Task: estimate the HSE06 result for hexagonal Cs2NaFeF6 in R-3m.
Answer: sizes of the largest moments within atomic spheres (Fe) 4.14 μB

Task: estimate the HSE06 result for monoclinic NiO6PoZn2 in C2/c, #15.
Answer: sizes of the largest moments within atomic spheres (Ni) 1.70 μB and sizes of the largest moments within atomic spheres (O) 0.10 μB

Q: What does HSE06 give for rhombohedral Ag6TiF12 (silver titanium fluoride) in R-3, #148?
A: The sizes of the largest moments within atomic spheres (Ag) is 0.22 μB.

Task: estimate the HSE06 result for VAs in I41md.
Answer: sizes of the largest moments within atomic spheres (V) 1.40 μB

Task: estimate the HSE06 result for monoclinic TlSr2MnCl8 (thallium strontium manganese chloride) in P2/m, #10.
Answer: sizes of the largest moments within atomic spheres (Mn) 3.74 μB

Task: estimate the HSE06 result for triclinic C20H20Cu5N6O14 in P-1, #2.
Answer: sizes of the largest moments within atomic spheres (Cu) 0.75 μB

Q: What does HSE06 give for trigonal AgCl6RbSb in P312, #149?
A: The sizes of the largest moments within atomic spheres (Sb) is 0.19 μB and the sizes of the largest moments within atomic spheres (Cl) is 0.10 μB.

Task: estimate the HSE06 result for monoclinic CsLiCoBr4 (cesium lithium cobalt bromide) in P21/m, #11.
Answer: sizes of the largest moments within atomic spheres (Co) 2.60 μB

Task: estimate the HSE06 result for CaAgCu2F8 in I-4.
Answer: sizes of the largest moments within atomic spheres (Cu) 0.81 μB and sizes of the largest moments within atomic spheres (Ag) 0.66 μB

Task: estimate the HSE06 result for tetragonal SrNi2Fe2O7 (strontium nickel iron oxide) in I4/mmm, #139.
Answer: sizes of the largest moments within atomic spheres (Fe) 3.62 μB, sizes of the largest moments within atomic spheres (Ni) 1.47 μB and sizes of the largest moments within atomic spheres (O) 0.10 μB

Task: estimate the HSE06 result for CaIrO3-type CoF3Na.
Answer: sizes of the largest moments within atomic spheres (Co) 2.65 μB
Measurements on CoF3Na (Pnma) find an ordered moment of 2.89 μB (for Co, 4 K, powder neutron diffraction).

Task: estimate the HSE06 result for Rb6PbF12 in R-3.
Answer: sizes of the largest moments within atomic spheres (F) 0.34 μB

Q: What does HSE06 give for monoclinic Bi3FeMo2O12 (bismuth iron molybdenum oxide) in C2/c, #15?
A: The sizes of the largest moments within atomic spheres (Fe) is 3.89 μB and the sizes of the largest moments within atomic spheres (O) is 0.13 μB.

Task: estimate the HSE06 result for CuS6Br2 in P-1.
Answer: sizes of the largest moments within atomic spheres (Cu) 0.53 μB

Task: estimate the HSE06 result for monoclinic Ca2LuWO6 (calcium lutetium tungsten oxide) in C2/m, #12.
Answer: sizes of the largest moments within atomic spheres (W) 0.42 μB

Task: estimate the HSE06 result for rhombohedral GdNiO3 (gadolinium nickel oxide) in R-3c, #167.
Answer: sizes of the largest moments within atomic spheres (Gd) 6.87 μB and sizes of the largest moments within atomic spheres (Ni) 1.16 μB

Q: What does HSE06 give for Ca2VO4 in Pbam?
A: The sizes of the largest moments within atomic spheres (V) is 0.80 μB.

Q: What does HSE06 give for monoclinic CoCr3O16P4 in Pm, #6?
A: The sizes of the largest moments within atomic spheres (Co) is 3.06 μB, the sizes of the largest moments within atomic spheres (Cr) is 2.42 μB and the sizes of the largest moments within atomic spheres (O) is 0.15 μB.

Task: estimate the HSE06 result for triclinic C8H16Mn3N6O16 in P-1, #2.
Answer: sizes of the largest moments within atomic spheres (Mn) 4.25 μB

Task: estimate the HSE06 result for monoclinic Li4Cr3VO8 (lithium chromium vanadium oxide) in P2/m, #10.
Answer: sizes of the largest moments within atomic spheres (Cr) 2.44 μB and sizes of the largest moments within atomic spheres (V) 1.51 μB

Task: estimate the HSE06 result for Ba7Mn(BO3)6 in R-3.
Answer: sizes of the largest moments within atomic spheres (Mn) 2.76 μB

Task: estimate the HSE06 result for trigonal TlSrCeCl6 (thallium strontium cerium chloride) in P-31c, #163.
Answer: sizes of the largest moments within atomic spheres (Ce) 0.98 μB

Task: estimate the HSE06 result for hexagonal RbCuCl3 (rubidium copper chloride) in P63/mmc, #194.
Answer: sizes of the largest moments within atomic spheres (Cu) 0.69 μB